{"compound": "As4 Hg1 Zn1", "space_group": "#22", "method": "r2SCAN+rVV10", "volume [Å³/atom]": 23.2}
{"compound": "Cs1 In1 Te2", "space_group": "#140", "method": "GGA-PBE", "volume [Å³/atom]": 41.9, "observed": "Cs1 In1 Te2 (C2/c): volume = 42.56 Å³/atom (293 K, diffraction)"}
{"compound": "boron nitride", "space_group": "#42", "system": "biaxial ε∥ = +0.5%, (010) plane", "method": "GFN1-xTB (tight binding)", "volume [Å³/atom]": 9.4, "observed": "unstrained BN (F-43m): volume = 5.91 Å³/atom (diffraction)"}
{"compound": "Mg1 O2 Zn1", "space_group": "#123", "method": "MACE-MPA-0+D3(BJ) (machine-learned potential)", "volume [Å³/atom]": 9.7}
{"compound": "D022 TiAl3", "space_group": "I4/mmm", "method": "GGA-PBE", "volume [Å³/atom]": 15.9}
{"compound": "C7H4NCl", "space_group": "Pmm2", "method": "r2SCAN+D4", "volume [Å³/atom]": 19.0}
{"compound": "Be1 F6 Lu1 Rb1", "space_group": "#11", "method": "r²SCAN", "volume [Å³/atom]": 13.3}
{"compound": "bcc molybdenum", "method": "rev-vdW-DF2", "volume [Å³/atom]": 15.8, "observed": "volume = 15.57 Å³/atom (diffraction)"}
{"compound": "wurtzite boron phosphide", "method": "GGA-PBEsol", "volume [Å³/atom]": 11.5, "observed": "BP (F-43m): volume = 11.68 Å³/atom (diffraction)"}
{"compound": "F6 Sn1 Tl2", "space_group": "#225", "method": "r2SCAN+U", "volume [Å³/atom]": 18.2}
{"compound": "rock-salt SnS", "space_group": "Fm-3m", "method": "rev-vdW-DF2", "volume [Å³/atom]": 25.7, "observed": "volume = 24.39 Å³/atom (diffraction)"}
{"compound": "rock-salt SnTe", "space_group": "Fm-3m", "method": "GGA-PBEsol", "volume [Å³/atom]": 30.8, "observed": "volume = 31.11 Å³/atom (diffraction)"}
{"compound": "B3 Be1 K1 N4", "space_group": "#1", "method": "r²SCAN", "volume [Å³/atom]": 13.5}
{"compound": "Y2Fe12Co5", "space_group": "R-3m", "method": "r²SCAN", "volume [Å³/atom]": 13.5}
{"compound": "Ta3Ag", "space_group": "Pm-3m", "method": "GGA-PBEsol", "volume [Å³/atom]": 17.3}
{"compound": "wurtzite tin carbide", "space_group": "#186", "method": "PET-OMAD-S (machine-learned potential)", "volume [Å³/atom]": 15.9}